Simulation summary

At the DFT (r2SCAN) level, magnesiochromite (Cr$_{2}$MgO$_{4}$) shows a D$_{calc}$ of 4.42 g/cm^3, a decomposition energy (negative if stable) of -48 meV per atom and an atomisation energy per atom of 5.50 eV per atom. Experimentally, it has a density of 4.39 g/cm³ (293 K).
At the DFT (r2SCAN) level, CaSe$_{6}$Y$_{5}$ in C2/m shows a ΔH$_{f}$ of -2.05 eV per atom.
According to HSE06 with spin–orbit coupling, hole carriers in Ba$_{5}$OSe$_{4}$ in I4 has a max. power factor/τ (Seebeck magnitude ≥ 100 μV/K, T = 300 K) of 12 ×10¹⁰ W/(m K² s).
According to DFT (r2SCAN), Ba$_{2}$In$_{3}$SnZn$_{4}$ in P$\bar{4}$m2 has a bulk modulus B$_{0}$ of 46 GPa.
According to SevenNet-0 (machine-learned potential), Hf$_{4}$MgN$_{2}$Se in P$\bar{6}$m2 has a ΔH$_{f}$ of -1.20 eV per atom.
According to rev-vdW-DF2, SSeW in P3m1 has a mean atomic volume of 19.3 Å3/atom.
According to DFT (r2SCAN), Ga$_{2}$In$_{5}$Sc$_{4}$ in P2/m has a mean atomic volume of 21.4 Å3/atom.
According to DFT (r2SCAN), IrO3 in R-3c has a T$_{vis}$ of a 10 nm film of 42 %, a spectral width of the indefinite-permittivity range of 0.00 eV and an average interband dielectric loss factor ε″ over the 800–2500 nm band of 36.
According to DFT (r2SCAN), Au$_{2}$Fe$_{3}$ in I4/mmm has a L* value of 81, a CIELAB a* of 3, a CIELAB b* of 3 and a metric chroma C*$_{ab}$ of 4.
According to r²SCAN+rVV10, NbPt$_{3}$ in I4/mmm has a mean atomic volume of 15.5 Å3/atom. In experiments on NbPt3 (P21/m), the volume is 15.35 Å³/atom (diffraction).
At the DFT (r2SCAN) level, FeNi2 in C2/m shows an elastic modulus c$_{11}$ of 265 GPa, an elastic modulus c$_{12}$ of 160 GPa, an elastic modulus c$_{13}$ of 167 GPa, an elastic modulus c$_{22}$ of 331 GPa, an elastic modulus c$_{23}$ of 94.2 GPa and an elastic modulus c$_{33}$ of 364 GPa.
At the DFT (r2SCAN) level, HfTaNiSi2 in C2/m shows a DOS at the Fermi level (SOC included) of 0.44 per eV per atom and a spin-orbit-corrected cohesive energy E$_{coh}$ of 6.26 eV per atom.
According to DFT (r2SCAN), Ag$_{2}$CuMg in Fm$\bar{3}$m has a ΔH$_{f}$ of -0.04 eV per atom.
According to BKS (force field), moganite (SiO2) in C2/c (+0.8% biaxial strain in the (010) plane) (remark: doubtful) has a mean atomic volume of 12.3 Å3/atom. Experimentally, unstrained SiO2 (C2/c) has a volume of 12.67 Å³/atom (298 K, diffraction).
According to DFT (r2SCAN), AuMn$_{3}$Pd$_{12}$ in P4/mmm has an average partial charge on manganese by Bader partitioning of 0.98 e, an average partial charge on palladium by Bader partitioning of -0.23 e and an average partial charge on gold by Bader partitioning of -0.17 e.
According to r²SCAN with HSE06 band edges, a hydrogen interstitial defect in Cu$_{2}$GaInS$_{4}$ in I$\bar{4}$ has a 300 K emission peak width (FWHM) for capture of a VBM hole by the -1 charge state of 0.35 eV.